First-principles data

According to r2SCAN+rVV10, C12H14CoLiN10O2 [C2/c, #15] has a gap slope with pressure of -82.7 meV/GPa, a theoretical gap slope with log volume of 1.13 eV, a theoretical least direct gap slope with log volume of 1.13 eV and a hydrostatic bulk modulus of 13.7 GPa.
At the r2SCAN+rVV10 level, orthorhombic CsPbBr3 [Pnma] shows a gap slope with pressure of -52.9 meV/GPa, a theoretical gap slope with log volume of 0.96 eV, a theoretical least direct gap slope with log volume of 0.96 eV and a hydrostatic bulk modulus of 18.2 GPa. Experiment gives CsPbBr3 (Pnma) a bulk modulus of 15.5 GPa.
At the r2SCAN meta-GGA level, Eu2PdH4 [Pnma, #62] shows a gap slope with pressure of -2.8 meV/GPa, a theoretical gap slope with log volume of 0.15 eV, a theoretical least direct gap slope with log volume of 0.22 eV, a log moment slope with log volume of 0.01 and a hydrostatic bulk modulus of 54.8 GPa.
At the r2SCAN+rVV10 level, C26H19N3O6 [C2] shows a gap slope with pressure of -163 meV/GPa, a theoretical gap slope with log volume of 1.99 eV, a theoretical least direct gap slope with log volume of 1.99 eV and a hydrostatic bulk modulus of 12.2 GPa.
According to r2SCAN meta-GGA, Ga2(SeO3)3 [P63/m, #176] has a gap slope with pressure of 170 meV/GPa, a theoretical gap slope with log volume of -8.36 eV, a theoretical least direct gap slope with log volume of -8.60 eV and a hydrostatic bulk modulus of 49.3 GPa.
At the r2SCAN+rVV10 level, C10H8Cl2MnN2 [Pban] shows a gap slope with pressure of -111 meV/GPa, a theoretical gap slope with log volume of 2.39 eV, a theoretical least direct gap slope with log volume of 2.35 eV, a log moment slope with log volume of 0.04 and a hydrostatic bulk modulus of 21.5 GPa.
At the r2SCAN+rVV10 level, EuHI [P4/nmm, #129] shows a gap slope with pressure of -81.6 meV/GPa, a theoretical gap slope with log volume of 1.39 eV, a theoretical least direct gap slope with log volume of 0.92 eV, a log moment slope with log volume of 0.00 and a hydrostatic bulk modulus of 17.1 GPa.
At the r2SCAN meta-GGA level, CaCu2SnS4 [I-42m, #121] shows a gap slope with pressure of 59.9 meV/GPa, a theoretical gap slope with log volume of -3.63 eV, a theoretical least direct gap slope with log volume of -3.63 eV and a hydrostatic bulk modulus of 60.7 GPa.
According to r2SCAN+rVV10, Sr5P4 [Cmce, #64] has a gap slope with pressure of -43.7 meV/GPa, a theoretical gap slope with log volume of 2.07 eV, a theoretical least direct gap slope with log volume of 1.19 eV and a hydrostatic bulk modulus of 47.4 GPa.
According to r2SCAN+rVV10, K2SnTe3 [Cmce, #64] has a gap slope with pressure of -52.4 meV/GPa, a theoretical gap slope with log volume of 0.97 eV, a theoretical least direct gap slope with log volume of 0.61 eV and a hydrostatic bulk modulus of 18.6 GPa.
At the r2SCAN meta-GGA level, K4GeO4 [P21/c, #14] shows a gap slope with pressure of 107 meV/GPa, a theoretical gap slope with log volume of -3.94 eV, a theoretical least direct gap slope with log volume of -4.04 eV and a hydrostatic bulk modulus of 36.7 GPa.
According to r2SCAN+U, MgFeTiO4 [P4122, #91] has a gap slope with pressure of -11.1 meV/GPa, a theoretical gap slope with log volume of 1.81 eV, a theoretical least direct gap slope with log volume of 2.05 eV, a log moment slope with log volume of 0.03 and a hydrostatic bulk modulus of 163 GPa.
According to r2SCAN+U, ZnWF6 [R-3, #148] has a gap slope with pressure of -34.6 meV/GPa, a theoretical gap slope with log volume of 0.83 eV, a theoretical least direct gap slope with log volume of 0.49 eV, a log moment slope with log volume of 0.00 and a hydrostatic bulk modulus of 23.9 GPa.
At the r2SCAN meta-GGA level, SrY2F8 [C2/m, #12] shows a gap slope with pressure of 26.6 meV/GPa, a theoretical gap slope with log volume of -2.36 eV, a theoretical least direct gap slope with log volume of -1.84 eV and a hydrostatic bulk modulus of 89.0 GPa.
According to r2SCAN meta-GGA, orthorhombic BaCO3 [Pnma, #62] has a gap slope with pressure of 12.3 meV/GPa, a theoretical gap slope with log volume of -0.61 eV, a theoretical least direct gap slope with log volume of -0.61 eV and a hydrostatic bulk modulus of 49.9 GPa. Experiment gives BaCO3 (Pnma) a bulk modulus of 48 GPa (powder, high-pressure X-ray diffraction).
At the r2SCAN meta-GGA level, TlTa3O6(SeO3)2 [P-3m1, #164] shows a gap slope with pressure of 18.2 meV/GPa, a theoretical gap slope with log volume of -0.83 eV, a theoretical least direct gap slope with log volume of -0.73 eV and a hydrostatic bulk modulus of 45.8 GPa.
According to r2SCAN meta-GGA, Ba3AlN3 [P63/m, #176] has a gap slope with pressure of 35.9 meV/GPa, a theoretical gap slope with log volume of -0.97 eV and a hydrostatic bulk modulus of 27.1 GPa.
According to r2SCAN+U, Sc3CrO6 [R-3, #148] has a gap slope with pressure of 4.3 meV/GPa, a theoretical gap slope with log volume of -0.83 eV, a theoretical least direct gap slope with log volume of -0.83 eV, a log moment slope with log volume of 0.14 and a hydrostatic bulk modulus of 191 GPa.
At the r2SCAN+U level, InMoO4 [P-3m1, #164] shows a gap slope with pressure of -268 meV/GPa, a theoretical gap slope with log volume of 9.14 eV, a theoretical least direct gap slope with log volume of 8.70 eV and a hydrostatic bulk modulus of 34.1 GPa.
At the r2SCAN meta-GGA level, Cu3SbSe3 [Pnma, #62] shows a gap slope with pressure of -25.0 meV/GPa, a theoretical gap slope with log volume of 1.43 eV, a theoretical least direct gap slope with log volume of 0.09 eV and a hydrostatic bulk modulus of 57.0 GPa.
At the r2SCAN+rVV10 level, BaAg2SnSe2S2 [C2, #5] shows a gap slope with pressure of -59.9 meV/GPa, a theoretical gap slope with log volume of 2.13 eV, a theoretical least direct gap slope with log volume of 1.91 eV and a hydrostatic bulk modulus of 35.5 GPa.
According to r2SCAN meta-GGA, Gd3AuO6 [P-1, #2] has a gap slope with pressure of 17.9 meV/GPa, a theoretical gap slope with log volume of -2.52 eV, a theoretical least direct gap slope with log volume of -1.96 eV, a log moment slope with log volume of 0.02 and a hydrostatic bulk modulus of 141 GPa.
According to r2SCAN+rVV10, AgCd2GaSe4 [I-42m, #121] has a gap slope with pressure of 40.8 meV/GPa, a theoretical gap slope with log volume of -2.32 eV, a theoretical least direct gap slope with log volume of -2.32 eV and a hydrostatic bulk modulus of 57.0 GPa.
According to r2SCAN+U, GaVO3 [Cmcm, #63] has a gap slope with pressure of 3.1 meV/GPa, a theoretical gap slope with log volume of -0.64 eV, a theoretical least direct gap slope with log volume of -1.49 eV, a log moment slope with log volume of 0.31 and a hydrostatic bulk modulus of 205 GPa.
According to r2SCAN meta-GGA, GeS2 [I-42d] has a gap slope with pressure of -109 meV/GPa, a theoretical gap slope with log volume of 2.40 eV, a theoretical least direct gap slope with log volume of 0.03 eV and a hydrostatic bulk modulus of 22.0 GPa. Measurements on GeS2 (amorphous) find a bulk modulus of 13.5 GPa.
At the r2SCAN+rVV10 level, K2S [P63/mmc, #194] shows a gap slope with pressure of 173 meV/GPa, a theoretical gap slope with log volume of -3.84 eV, a theoretical least direct gap slope with log volume of -3.84 eV and a hydrostatic bulk modulus of 22.2 GPa.
At the r2SCAN meta-GGA level, CaSnSiO5 [C2/c] shows a gap slope with pressure of 61.9 meV/GPa, a theoretical gap slope with log volume of -7.45 eV, a theoretical least direct gap slope with log volume of -7.13 eV and a hydrostatic bulk modulus of 120 GPa.
At the r2SCAN+U level, CoAu2F8 [P21/c, #14] shows a gap slope with pressure of -29.6 meV/GPa, a theoretical gap slope with log volume of 0.76 eV, a theoretical least direct gap slope with log volume of 0.66 eV, a log moment slope with log volume of -0.02 and a hydrostatic bulk modulus of 25.7 GPa.
At the r2SCAN meta-GGA level, Ag2NbO2(PO4) [C2/m, #12] shows a gap slope with pressure of 42.6 meV/GPa, a theoretical gap slope with log volume of -1.94 eV and a hydrostatic bulk modulus of 45.5 GPa.
According to r2SCAN meta-GGA, Rb2Ca2Si3O9 [Pc, #7] has a gap slope with pressure of 69.5 meV/GPa, a theoretical gap slope with log volume of -4.43 eV, a theoretical least direct gap slope with log volume of -4.38 eV and a hydrostatic bulk modulus of 63.6 GPa.
At the r2SCAN+U level, CaNiPt3O8 [R-3m, #166] shows a gap slope with pressure of 10.9 meV/GPa, a theoretical gap slope with log volume of -0.77 eV, a theoretical least direct gap slope with log volume of -0.68 eV, a log moment slope with log volume of -0.03 and a hydrostatic bulk modulus of 71.0 GPa.
According to r2SCAN meta-GGA, SrTa2V2O11 [Cm, #8] has a gap slope with pressure of 28.7 meV/GPa, a theoretical gap slope with log volume of -2.31 eV, a theoretical least direct gap slope with log volume of -2.31 eV and a hydrostatic bulk modulus of 80.6 GPa.